V₃Zn₃Al (space group P6₃/m) | r²SCAN | E_coh per atom 3.26 eV/atom | total density of states (TDOS) at EF 0.59 per eV per atom | bare electronic specific heat coefficient γ 9.73 mJ/(mol K²) | density ρ 6.35 g/cc
LaVOSe2 (space group C2/m) | r²SCAN | E_coh per atom 5.52 eV/atom | total density of states (TDOS) at EF 0.08 per eV per atom | bare electronic specific heat coefficient γ 0.90 mJ/(mol K²) | density ρ 6.23 g/cc
ZnIn₄Sn (space group P2₁/c) | r²SCAN | E_coh per atom 2.33 eV/atom | total density of states (TDOS) at EF 0.40 per eV per atom | bare electronic specific heat coefficient γ 5.64 mJ/(mol K²) | density ρ 6.99 g/cc | formation energy per atom including spin-orbit coupling 0.056 eV/atom
In16Sn12Bi (space group Cm) | r²SCAN | E_coh per atom 2.67 eV/atom | total density of states (TDOS) at EF 0.42 per eV per atom | bare electronic specific heat coefficient γ 28.7 mJ/(mol K²) | density ρ 6.92 g/cc | formation energy per atom including spin-orbit coupling 0.085 eV/atom
Li₂UTi₂Se₆ (space group C2/m) | r²SCAN | E_coh per atom 4.45 eV/atom | total density of states (TDOS) at EF 0.32 per eV per atom | bare electronic specific heat coefficient γ 8.5 mJ/(mol K²) | density ρ 5.57 g/cc | formation energy per atom including spin-orbit coupling -1.440 eV/atom
Cr₃Rh₄Ge (space group I4/mmm) | r²SCAN | E_coh per atom 4.81 eV/atom | total density of states (TDOS) at EF 0.72 per eV per atom | bare electronic specific heat coefficient γ 13.52 mJ/(mol K²) | density ρ 9.74 g/cc
ZnIn₃ (space group Pnma) | r²SCAN | E_coh per atom 2.13 eV/atom | total density of states (TDOS) at EF 0.42 per eV per atom | bare electronic specific heat coefficient γ 3.96 mJ/(mol K²) | density ρ 7.21 g/cc
ZrTiMn₄ (space group R3m) | r²SCAN | E_coh per atom 4.00 eV/atom | total density of states (TDOS) at EF 0.69 per eV per atom | bare electronic specific heat coefficient γ 9.72 mJ/(mol K²) | density ρ 6.43 g/cc
ScNb3Mn8 (space group Cm) | r²SCAN | E_coh per atom 4.17 eV/atom | total density of states (TDOS) at EF 0.70 per eV per atom | bare electronic specific heat coefficient γ 19.7 mJ/(mol K²) | density ρ 6.99 g/cc
BaLaRh₄ (space group F-43m) | r²SCAN | E_coh per atom 5.06 eV/atom | total density of states (TDOS) at EF 0.74 per eV per atom | bare electronic specific heat coefficient γ 10.50 mJ/(mol K²) | density ρ 9.85 g/cc
Bi₈Te₉ (space group R-3m) | r2SCAN+rVV10 | E_coh per atom 2.76 eV/atom | total density of states (TDOS) at EF 0.014 per eV per atom | bare electronic specific heat coefficient γ 0.5 mJ/(mol K²) | density ρ 7.88 g/cc | formation energy per atom including spin-orbit coupling -0.177 eV/atom; vs expt.: formation enthalpy = -286.9 kJ/mol (powder, 298 K, EMF of concentration cells)